crystal  space group  system  experimental value  functional  remark  result
tetragonal ordered PbZnSe$_{0.5}$Te$_{1.5}$  No. 115  -  -  HSE06  -  calculated lowest direct band-gap energy E$_{dir}$ 1.419 eV; median energy of optical transitions 4.202 eV
monoclinic RbAlP  No. 12  -  -  HSE06  -  calculated lowest direct band-gap energy E$_{dir}$ 1.619 eV
cubic ordered Mg$_{0.25}$Zn$_{0.75}$S  No. 215  -  Mg0.25Zn0.75S (alloy, P63mc): band gap 3.95 eV (film, 300 K, optical transmission)  HISS  -  calculated lowest direct band-gap energy E$_{dir}$ 4.128 eV; hole conductivity effective mass (directional harmonic mean) 0.464 m_e; VRH shear modulus G 32.10 GPa; VRH Young's modulus 84.43 GPa; elastic constant C$_{11}$ 102.2 GPa; elastic constant C$_{12}$ 63.08 GPa
rhombohedral LaHCl$_{2}$  No. 160  -  -  rVV10  -  calculated lowest direct band-gap energy E$_{dir}$ 4.112 eV
orthorhombic PbGe$_{2}$S$_{2}$Se  No. 36  keeping the PbSn$_{2}$S$_{2}$Se lattice  -  r2SCAN  -  calculated lowest direct band-gap energy E$_{dir}$ 1.611 eV
trigonal Sn$_{2}$GeSeTe$_{2}$  No. 156  -1% biaxial strain parallel to (0001)  -  PBEsol  doubtful: the gap is so narrow that the bands may be crossed or inverted  calculated lowest direct band-gap energy E$_{dir}$ 0.211 eV
monoclinic NaAuBaSe$_{2}$  No. 13  -  -  HSE06  -  calculated lowest direct band-gap energy E$_{dir}$ 3.270 eV
monoclinic GeSi$_{3}$C$_{3}$Sn  No. 8  +0.5% biaxial strain parallel to (010)  -  HSE06  -  calculated lowest direct band-gap energy E$_{dir}$ 0.770 eV